DFT results

beta-V<sub>2</sub>N (P-31m) was studied in DFT-PBEsol, where its volume equals 10.2 Å³ per atom.
Hg5Cd41Te (P3) was studied in r²SCAN+rVV10, where its volume equals 22.3 Å³ per atom.
Within DFT-r2SCAN, LaPd<sub>12</sub> (I4/mmm) is found to have a volume of 16.6 Å³ per atom.
Within DFT-r2SCAN, TiVRu<sub>2</sub> (Fm-3m) is found to have a volume of 13.9 Å³ per atom.
Within r²SCAN+rVV10, K<sub>3</sub>Al<sub>2</sub>As<sub>3</sub> (P2<sub>1</sub>/m) is found to have a volume of 27.2 Å³ per atom. When K3Al2As3 (P21/m) is measured, the volume is 27.73 Å³/atom (293 K, diffraction).
Within MACE-MPA-0 (machine-learned potential), Cr<sub>2</sub>GaN (P6<sub>3</sub>/mmc) is found to have a volume of 11.0 Å³ per atom.
Within DFT-r2SCAN, BaCu2(PO4)2·H2O (P212121) is found to have a volume of 11.5 Å³ per atom. As measured, BaCu2(PO4)2·H2O (P212121) has a volume of 11.44 Å³/atom (293 K, diffraction).
Within DFT-r2SCAN, Ba<sub>3</sub>Nb<sub>4</sub>O<sub>12</sub> (Im-3m) is found to have a volume of 14.0 Å³ per atom.